Computed values

crystal, space group, theory, formation energy from the elements [eV per atom], lab value
C5FeO5, C2/c, rVV10, -0.83, -
HfCoRhAl, F-43m, r2SCAN meta-GGA, -0.82, -
La3Ni2O6, "I4/mmm, tetragonal", r2SCAN meta-GGA, -2.78, -
Al2SiO4F2, Pnma, r2SCAN meta-GGA, -3.43, "formation enthalpy = -3084 kJ/mol, or -3.552 eV/atom (topaz, powder, 298.15 K, oxide-melt solution calorimetry with ancillary data)"